With revTPSS, we obtain for ordered Sr0.5Ca0.5Mg2Sb2 [C2/m] a hole mass (harmonic mean over directions) of 0.235 m_e and an energy of mixing from CaMg2Sb2 and SrMg2Sb2 in the P-3m1 structure of 3.664 meV/atom.

With r2SCAN+rVV10, we obtain for K5HfTe3Cl3 [P21/m] a density of 3.63 g/cm³, an energy above competing phases of 41 meV/atom and a cohesive energy of 3.59 eV/atom.

In experiments on CuZn (Pm-3m), a = 2.946 Å (CsCl type) and the density is 8.32 g/cm³ (zhanghengite, calculated from X-ray cell). With PBEsol, we obtain for β-brass (CuZn) [Pm-3m] a lattice constant a of 2.909 Å, a density of 8.693 g/cm³, a mean distance to the nearest neighbour of 2.520 Å, a shortest distance from Zn to its first shell of neighbours of 2.520 Å and a longest distance from Zn to its first shell of neighbours of 2.520 Å.

Calculations on a 2D slab of ordered W0.75Mo0.25S1.5Se0.5 [Cm] (1L) with PBE+D3(BJ) yield a cleavage energy of 0.6 J/m².

Calculations on Si3(BO3)4 [I-43d] with r2SCAN+rVV10 yield a lowest optical vibration at Γ of 57 cm⁻¹ and a highest vibration at Γ, with the longitudinal shift of 1498 cm⁻¹.

Calculations on Ba2PdWO6 [Fm-3m] with r2SCAN+U yield a density of 7.77 g/cm³.

With HSE06, we obtain for BeP2O4F4 [C2/c] a theoretical band gap of 8.3 eV.

Calculations on TiIr3 [I4/mmm] with revPBE yield a density of states within about 0.2 eV of the Fermi level of 0.737 states/eV per atom and a mean Fermi velocity of 3.843 10⁵ m/s.

Calculations on RaPtSi(110) [P213] with r2SCAN yield a work function of 2.0 eV.

Calculations on Na12Cu3Se8 [I-4m2] with r2SCAN+rVV10 yield a formation energy of -0.9 eV per atom.

With r2SCAN+D4, we obtain for C3SeCl [Pma2] a binding energy of chains of 114 meV/Å.

Calculations on 4H-SiC, doped with 10^18.8 cm⁻³ Al, grown at 1950 °C with anion share 1 and 10^−1 bar of hydrogen with VASP (PBEsol) (remark: hydrogen from H2 or its compound with the anion, whichever gives it the lower chemical potential; in holes, at the solubility limit) yield a log10 of the doping limit per cm³ of 20.48.

Calculations on ordered AlP0.5As0.5 [I-42d] with GFN1-xTB (tight binding) yield a lowest optical phonon at the zone centre (negative if imaginary) of 82.31 cm⁻¹.

With r2SCAN, we obtain for Ba2YTaO6 [I4/m] a volume of 15 Å³ per atom.

Calculations on MnFe2TiO6 [R3] with r2SCAN+U yield an energy above competing phases of 28 meV/atom.

With r2SCAN+rVV10, we obtain for LiH5TeO6 [P1] a density of 3.42 g/cm³ and a cohesive energy of 3.75 eV/atom.

Calculations on Zr6OsPb2 [P-62m] with isotropic Eliashberg theory in PBEsol yield a superconducting temperature by isotropic Eliashberg theory of 7.8 K.

Experiment gives K2Te (Fm-3m) a volume of 45.15 Å³/atom (diffraction). With r2SCAN+rVV10, we obtain for K2Te [Fm-3m] a volume of 45 Å³ per atom.

Calculations on RbLi3BeO3 [Cmmm] with r2SCAN yield a density of 3.24 g/cm³, an energy above competing phases of 33 meV/atom and a cohesive energy of 4.30 eV/atom.

With PBE+D3, we obtain for Ga2S3 [R-3c] an electron effective mass of 0.08 electron masses.

Calculations on cubic ZrP with PBEsol yield a bulk modulus of 148 GPa.

Calculations on Tl2Te3 [Cc] with r2SCAN+rVV10 yield a magnetic moment of 0.0 μB per atom.

Calculations on Ta2VN3 [P-6m2] with PBEsol (remark: doubtful) yield a density of states within about 0.2 eV of the Fermi level of 0.075 states/eV per atom.

With r2SCAN+rVV10, we obtain for Zr3Mo2TeS9 [P312] a density of 4.37 g/cm³, an energy above competing phases of 17 meV/atom and a cohesive energy of 5.40 eV/atom.

Measurements on Rb (Im-3m) at ambient pressure find a bulk modulus of 2.61 GPa (isothermal, diamond anvil cell XRD). Calculations on body-centered cubic Rb (external pressure of 2 GPa) with PBEsol yield a bulk modulus of 9 GPa.

Calculations on CsNbB2O6 [Pmn21] with r2SCAN yield a density of 3.86 g/cm³, an energy above competing phases of -18 meV/atom and a cohesive energy of 6.37 eV/atom.

In the lab, ZnSe (F-43m) shows a hole mass of 0.6 m_e (density-of-states). With PBE, we obtain for zinc-blende ZnSe [F-43m] a hole mass (harmonic mean over directions) of 0.210 m_e.

With AM05, we obtain for ordered In0.5Al0.5N [P3m1] a volume of 13 Å³ per atom.

With PET-OMAD-S (machine-learned potential), we obtain for LaPd2Ga2 [I4/mmm] (remark: doubtful: it relaxed to a cell whose proportions differ from the given one's by over 8%) an elastic constant C44 of 41.16 GPa and a Poisson's ratio (Hill average) of 0.420.

With r2SCAN, we obtain for Rh2VSn [I4/mmm] a largest atomic moment of 1.80 μB, a magnetisation of 0.00 T, a size of the spin polarisation at Fermi level of 0.0 % and a lead of parallel spins over the best other order of -7 meV per magnetic atom.

With a calculation of effective masses (r2SCAN on HSE06's structure, without spin-orbit coupling), we obtain for MgBe2P2 [P-3m1] a hole mass in the lightest direction of 0.50 mₑ, a hole mass in the heaviest direction of 1.36 mₑ, a holes' distance to the next band at their edge of 0.00 eV, an electrons' least distance to the next band, among the states near their edge of 4.57 eV and a holes' least distance to the next band, among the states near their edge of 0.00 eV.

With phonons alone in PBEsol, at 300 K, we obtain for ThRuBi [F-43m] a mean free path of electrons at 300 K of 0.9 nm.